{"compound": "α-quartz germanium(IV) oxide", "system": "diffusion of interstitial Cu, q=+1", "method": "CCSD(T) embedded in RPA+", "remark": "this method missed its lab check", "energy barrier to migration along [0 0 1] [eV]": 0.14}
{"compound": "tetragonal InPt₄La₂Ge₃", "space_group": "#115", "method": "DFT (r2SCAN)", "DOS at EF with SOC [per eV per atom]": 0.53}
{"compound": "tetragonal InMnNi₂", "space_group": "#139", "method": "r2SCAN with spin–orbit coupling", "orbital magnetic moment of nickel with spins along c [μB]": 0.042, "Ni orbital magnetic moment (spin quantization axis along a) [μB]": 0.030}
{"compound": "triclinic InAu₂SbSe₄", "space_group": "#1", "method": "r2SCAN+rVV10 shifted to the HSE06 gap", "computed absorption onset relative to the band gap [eV]": 0.58, "photon energy hν at the 10 per micron onset of direct absorption [eV]": 2.17, "589 nm absorption coefficient due to k-conserving transitions [per μm]": 7.6, "theoretical maximum power conversion efficiency of a 0.5 μm thick solar cell from direct absorption [%]": 17.0}
{"compound": "monoclinic scandium orthovanadate (ScVO₄)", "space_group": "#13", "system": "uniaxial strain ∥ [010]: -2.4%, transverse dimensions constant", "method": "DFT (PBEsol)", "lowest zone-center optical phonon frequency (negative if imaginary) [1/cm]": 143.0, "mean electronic dielectric constant ε∞": 6.801, "zero-frequency electronic refractive index (directional average)": 2.608}
{"compound": "trigonal WTi₂O₆(10-11) surface", "space_group": "#162", "system": "top layer O, then O and Ti", "method": "DFT (r2SCAN)", "μ_loc (topmost Ti atoms) [μB]": 0.20, "μ_loc (topmost W atoms) [μB]": 0.30}
{"compound": "cubic Li₄HF₃", "space_group": "#221", "system": "uniaxial [111] strain of +0.75%", "method": "DFT-LDA", "harmonic average of the effective mass of holes over crystal directions [m_e]": 1.834, "strain energy Es [meV/atom]": -0.009, "uniaxial stress σ (positive in tension) [GPa]": 1.067}
{"compound": "tetragonal Co₄Y", "space_group": "#139", "method": "DFT (r2SCAN)", "normalized volume derivative of the magnetic moment, (V/M)(dM/dV)": 0.55, "bulk modulus −V(∂P/∂V) [GPa]": 135}
{"compound": "tetragonal Ga₁₀PdLa₂(101) surface", "space_group": "#139", "system": "film thickness 8.6 Å", "method": "hybrid DFT (HSE06)", "density of electronic states g(E) within roughly 0.2 eV on either side of the Fermi level [states/eV per atom]": 0.316}
{"compound": "Rb3As2", "space_group": "C2/c", "method": "r2SCAN+rVV10", "resistivity × MFP, worst axis [×10⁻¹⁶ Ω m²]": 127, "degree of transport spin polarisation [%]": -100}
{"compound": "monoclinic RbCO₂F", "space_group": "#11", "method": "r2SCAN with spin–orbit coupling", "SOC-induced valence-band spin splitting [meV]": 0.00, "coefficient α of the SOC-induced valence-band spin splitting [eV Å]": 0.00, "spin splitting ΔCB [meV]": 0.00, "spin-splitting parameter α of the conduction band [eV Å]": 0.00}
{"compound": "monoclinic cerous phosphate", "method": "r2SCAN+U", "hydrostatic pressure coefficient of the energy gap [meV/GPa]": -5.5, "computed band-gap deformation potential dE_g/d ln V [eV]": 0.64, "computed aV (lowest direct gap) [eV]": 0.66, "normalized volume derivative of the magnetic moment, (V/M)(dM/dV)": 0.05, "bulk modulus −V(∂P/∂V) [GPa]": 117, "measured": "bulk modulus 121 GPa (polycrystal)"}
{"compound": "monoclinic PuGdCl₆", "space_group": "#5", "method": "r2SCAN+rVV10", "convex hull distance ΔE_hull [meV/atom]": 84, "cohesive energy (E_coh) [eV/atom]": 4.50, "crystallographic density Dx [g/cc]": 4.08, "DFT+SOC formation energy [eV/atom]": -2.505}
{"compound": "monoclinic GeSiSe₃", "space_group": "#12", "system": "temperature: 300 K", "method": "r2SCAN+rVV10", "median heat-carrier speed in the least thermally conductive direction [km/s]": 1.1, "median phonon lifetime (heat-carrying modes, minimum-κ direction) [ps]": 29}
{"compound": "orthorhombic Ir₅Nb", "space_group": "#65", "method": "DFT (r2SCAN)", "volume [Å3/atom]": 14.7}
{"compound": "monoclinic Sn₃Ba₂Ge₂", "space_group": "#12", "method": "DFT (r2SCAN)", "G-modulus [GPa]": 20.2, "tensile modulus [GPa]": 51.2, "Poisson's ratio": 0.27, "crystallographic density Dx [g/cc]": 5.83, "bulk modulus −V(∂P/∂V) [GPa]": 35.8, "AU": 0.87}